Simulation summary

Q: What does AM05 give for CsCl-type ZrRu?
A: The bulk modulus is 199 GPa.

Q: What does r2SCAN give for AgMnF4 (P21/c)?
A: The density is 5.09 g/cm³, the energy above competing phases is -12 meV/atom and the cohesive energy is 3.92 eV/atom.

Task: estimate the the Bethe-Salpeter equation (on r2SCAN's bands) result for Br2 Hg1 Mg1 (R-3m, no. 166).
Answer: binding energy of the lowest singlet exciton by the Bethe-Salpeter equation 0.538 eV, height of the first bright exciton above the lowest singlet 0.000 meV, total oscillator strength of the first bright exciton 7.13 per nm³ and best-polarised oscillator strength of the first bright exciton 10.7 per nm³

Q: What does LDA give for B3 In1 N4 (P-43m, no. 215)?
A: The volume is 8 Å³ per atom.

Q: What does r2SCAN+rVV10 give for Co1 Cs2 Pd2 Se4 (Fmmm, no. 69)?
A: The density is 5.65 g/cm³, the energy above competing phases is 31 meV/atom and the cohesive energy is 3.70 eV/atom.

In the lab, Na2LiAlH6 (Fm-3m) shows a density of 1.405 g/cm³.
Task: estimate the PBE result for elpasolite Na2LiAlH6.
Answer: density 1.44 g/cm³ and cohesive energy 2.30 eV/atom

Q: What does vdW-DF-cx give for Br1 N1 Th1 (P4/nmm, no. 129)?
A: The formation energy is -2.1 eV per atom.

In the lab, Ta3Sb (Pm-3n) shows a band gap of 0 eV (a metal, no gap).
Q: What does r2SCAN+rVV10 give for A15 Ta3Sb?
A: The theoretical band gap is 0.0 eV.

Q: What does HSE06@PBE give for Li2PbHfSe4 (Pmm2) (at 3 GPa)?
A: The theoretical band gap is 0.8 eV.

Q: What does PBE give for Pu7Mg5B6 (P31m)?
A: The density is 9.86 g/cm³, the cohesive energy is 4.00 eV/atom and the states at Fermi level is 1.449 per eV per atom.

Task: estimate the r2SCAN+rVV10, averaged at 300 K result for Bi1 Cr3 Se6 (C2/m, no. 12).
Answer: mean hole mass 0.46 mₑ

Task: estimate the PET-OMat-S (machine-learned potential) result for Al2 Re1 (P63/mmc, no. 194).
Answer: lowest optical phonon at the zone centre (negative if imaginary) 111.2 cm⁻¹